Simulation summary

- CaNiGe in Pnma: DFT-r2SCAN ΔE_f -0.54 eV per atom
- RbBeP in P63/mmc: DFT (LDA) (remark: doubtful: it includes the strain energy of another functional's geometry) ΔE_f -0.41 eV per atom
- I1 Ta1 Te4 in P-1: r2SCAN+rVV10 ΔE_f -0.32 eV per atom
- Co1 Fe2 Ni5 in I4/mmm: DFT-r2SCAN ΔE_f -0.12 eV per atom
- Heusler Rh2MnSn in Fm-3m: DFT-PBEsol ΔE_f -0.38 eV per atom
- Al6 P6 Pb1 S24 Te2 in P1: r2SCAN+rVV10 ΔE_f -0.63 eV per atom
- Cs3AuSi4 in Pmmn: DFT-HSE06 ΔE_f -0.16 eV per atom
- MgScRhPt in P-42m: DFT-HSE06 (remark: doubtful: it includes the strain energy of another functional's geometry) ΔE_f -1.12 eV per atom
- cervantite (SbO2): DFT-r2SCAN ΔE_f -1.50 eV per atom; vs experimental value: formation enthalpy -214 kcal/mol for Sb2O4 (orthorhombic, 298 K)
- Cu1 Mg4 O12 V3 in I-42d: DFT-r2SCAN ΔE_f -2.63 eV per atom
- Pt1 Sc3 Si2 Zn3 in P-62m: DFT-r2SCAN ΔE_f -0.82 eV per atom
- I2 K1 in I4/mmm: r2SCAN+rVV10 ΔE_f -1.10 eV per atom
- Po4 S1 Sb4 Se1 in P2/m: r2SCAN+D4 ΔE_f -0.13 eV per atom
- yellow-phase CsSnI3: LAK ΔE_f -1.03 eV per atom
- Ga1 Pd4 Ti1 Zn2 in P4/mmm: DFT-r2SCAN ΔE_f -0.59 eV per atom
- L12 YAl3 in Pm-3m: DFT-r2SCAN ΔE_f -0.44 eV per atom; vs experimental value: YAl3 (P63/mmc): formation enthalpy -185.6 kJ/mol, or -0.4809 eV/atom (Calvet calorimetry)
- Be1 Hg1 Se3 Zn1 in Imm2: DFT-HSE06 ΔE_f -0.65 eV per atom
- Ag5 F5 S1 in C2/m: DFT-r2SCAN ΔE_f -1.04 eV per atom
- Ga1 Ni2 S1 Se2 in Cc: DFT-r2SCAN ΔE_f -0.47 eV per atom
- Mn1 Nb5 in Cmmm: PET-OMat-S (machine-learned potential) ΔE_f 0.01 eV per atom
- K2YCrSe4 in P2/m: r2SCAN+rVV10 ΔE_f -1.54 eV per atom
- Au2 Ba1 Mg1 Zn1 in C2: DFT-r2SCAN ΔE_f -0.60 eV per atom
- Ge2 Pd1 Sn3 Y3 in P-62m: DFT-r2SCAN ΔE_f -0.70 eV per atom
- B3 Cd4 O10 Y1 in Cm: DFT-PBEsol ΔE_f -2.07 eV per atom
- Ba1 Ca1 Cu4 Si4 in Cmmm: DFT-HSE06 ΔE_f -0.28 eV per atom
- SrSO4 in P6422: DFT-r2SCAN ΔE_f -2.40 eV per atom; vs experimental value: SrSO4 (Pnma): formation enthalpy -1444.7 kJ/mol (298 K)
- Au2 Cu1 Ge1 Mg4 in C2/m: DFT-PBEsol ΔE_f -0.35 eV per atom
- CsYTe4 in P4/mcc: r2SCAN+rVV10 ΔE_f -1.11 eV per atom
- Pb1 Se2 Zn1 in C2/m: DFT-PBEsol ΔE_f -0.41 eV per atom
- ordered Ge0.2Sn0.8S in R-3m: DFT-PBEsol ΔE_f -0.42 eV per atom
- Rb2TiBrCl5 in I4mm: PET-OMat-S+D3(BJ) (machine-learned potential) ΔE_f -2.05 eV per atom
- Ag3 As12 Ge3 K1 Si3 Sn4 in P1: r2SCAN+rVV10 ΔE_f -0.11 eV per atom